First-principles data

With DFT-r2SCAN, we obtain for ErNiGa2 [Cmcm, No. 63] an E_above_hull of 0.0 meV/atom, a N(E_F) of 0.36 per eV per atom, a γ_bare of 3.36 mJ/(mol K²) and a density of 9.13 g/cc. Calculations on CrPd9Al2 [P4/mmm] with DFT-r2SCAN yield an E_above_hull of 31 meV/atom, an E_coh of 4.42 eV/atom, a N(E_F) of 0.75 per eV per atom, a γ_bare of 21.2 mJ/(mol K²) and a density of 10.09 g/cc. Calculations on Zr2MnZn [P4/mmm, No. 123] (7.5 GPa) with PBEsol+DMFT yield an electronic specific-heat coefficient γ of 8.736 mJ/(mol K²). With PBEsol+DMFT, we obtain for the Ca3RhIn3Ge2(10-10) surface [P-62m, No. 189] (6.3 Å thick layer) an electronic specific-heat coefficient γ of 15.588 mJ/(mol K²). Calculations on Gd6CoTe2 [P-62m, No. 189] with r2SCAN+rVV10 yield an E_above_hull of 19 meV/atom, an E_coh of 4.71 eV/atom, a N(E_F) of 0.80 per eV per atom, a γ_bare of 17.10 mJ/(mol K²), a density of 8.61 g/cc and an energy of formation including the spin-orbit interaction of -0.741 eV/atom. With PBEsol+DMFT, we obtain for MnP-type nickel monosilicide (NiSi) [Pnma, No. 62] an electronic specific-heat coefficient γ of 1.178 mJ/(mol K²). Measurements on NiSi (Pnma) find a Sommerfeld coefficient of 1.73 mJ/(mol K²). With r2SCAN+rVV10, harmonic, at constant volume, we obtain for Rb2Co3Ga13 [Pmma, No. 51] a C_V(298 K) from r2SCAN harmonic phonons of 427 J/(mol K). With r2SCAN+rVV10, we obtain for non-crystalline germanium-silicon-selenium-sulfur (33 at.% Ge, 8 at.% Si, 29 at.% Se and 30 at.% S) (remark: a learned potential made the glass) a phonon entropy S_ph (T = 300 K) of 4.15 k_B per atom and a zero-point vibrational energy (ZPVE) of 36.4 meV/atom. Calculations on Al7BN8 [Cm, No. 8] with DFT-r2SCAN yield an average atomic volume at 300 K of 9.91 Å³/atom, a theoretical density at a temperature of 300 K of 3.26 g/cc, a B_static of 221 GPa, a bulk modulus (0 K) of 215 GPa, a bulk modulus (300 K) of 214 GPa and a Cp at 300 K of 237 J/(mol K). With PBEsol+DMFT, we obtain for the (100) surface of HoFe2B2 [I4/mmm] (3.6 Å film) an electronic specific-heat coefficient γ of 79.35 mJ/(mol K²). With PBEsol+DMFT, we obtain for ZnNiSb2 [P-3m1, No. 164] an electronic specific-heat coefficient γ of 4.172 mJ/(mol K²). With DFT-r2SCAN, we obtain for Mg3Rh4In [R-3m, No. 166] an E_above_hull of 0.0 meV/atom, an E_coh of 4.20 eV/atom, a N(E_F) of 0.42 per eV per atom, a γ_bare of 8.00 mJ/(mol K²) and a density of 8.18 g/cc. Calculations on UCuGa [P63/mmc, No. 194] with DFT-r2SCAN yield an E_above_hull of 0.0 meV/atom, an E_coh of 4.29 eV/atom, a N(E_F) of 0.81 per eV per atom, a γ_bare of 5.73 mJ/(mol K²), a density of 11.66 g/cc and an energy of formation including the spin-orbit interaction of -0.221 eV/atom. With r2SCAN+rVV10, we obtain for Sr2Ag4SnSb3 [P-4m2, No. 115] an E_above_hull of 35 meV/atom, an E_coh of 3.33 eV/atom, a N(E_F) of 0.31 per eV per atom, a γ_bare of 7.2 mJ/(mol K²), a density of 7.10 g/cc and an energy of formation including the spin-orbit interaction of -0.491 eV/atom. Calculations on ReO2Br2 [I4/mmm] with r2SCAN+rVV10 yield an E_above_hull of 0.0 meV/atom, an E_coh of 4.46 eV/atom, a N(E_F) of 0.43 per eV per atom, a γ_bare of 5.00 mJ/(mol K²), a density of 5.98 g/cc and an energy of formation including the spin-orbit interaction of -1.116 eV/atom. Calculations on HfGeTe [P4/nmm, No. 129] with DFT-r2SCAN yield an E_above_hull of 32 meV/atom, an E_coh of 4.90 eV/atom, a N(E_F) of 0.13 per eV per atom, a γ_bare of 0.90 mJ/(mol K²), a density of 9.77 g/cc and an energy of formation including the spin-orbit interaction of -0.720 eV/atom. Experiment gives it a density of 9.88 g/cm³ (tetragonal, X-ray density). Calculations on Zr3Cr8Al [P1, No. 1] with DFT-r2SCAN yield an E_above_hull of 222 meV/atom, an E_coh of 3.93 eV/atom, a N(E_F) of 0.71 per eV per atom, a γ_bare of 20.0 mJ/(mol K²) and a density of 6.06 g/cc. With PBEsol+DMFT, we obtain for PtRu [R-3m, No. 166] an electronic specific-heat coefficient γ of 8.752 mJ/(mol K²). Calculations on MgBe3O4 [Pmn21, No. 31] with r2SCAN, harmonic, at constant volume yield a C_V(298 K) from r2SCAN harmonic phonons of 114.4 J/(mol K). Calculations on Co3RuAl4 [P4/mmm, No. 123] with DFT-r2SCAN yield an E_above_hull of 16 meV/atom, an E_coh of 4.93 eV/atom, a N(E_F) of 0.24 per eV per atom, a γ_bare of 4.56 mJ/(mol K²) and a density of 6.72 g/cc. With DFT-r2SCAN, we obtain for Cs2Tl3OsO6 [C2/m, No. 12] an E_above_hull of 44 meV/atom, an E_coh of 3.89 eV/atom, a N(E_F) of 0.24 per eV per atom, a γ_bare of 6.7 mJ/(mol K²), a density of 7.87 g/cc and an energy of formation including the spin-orbit interaction of -1.131 eV/atom. With DFT-r2SCAN, we obtain for V2Pd3 [Cmcm, No. 63] an E_above_hull of 33 meV/atom, an E_coh of 4.59 eV/atom, a N(E_F) of 0.84 per eV per atom, a γ_bare of 9.85 mJ/(mol K²) and a density of 9.66 g/cc. Calculations on B2CTe [I-42d] with DFT-r2SCAN yield a S_298.15 of 51.92 J/(mol K). With PBEsol+DMFT, we obtain for Sc4PtCo2Ga [R-3m] an electronic specific-heat coefficient γ of 29.512 mJ/(mol K²).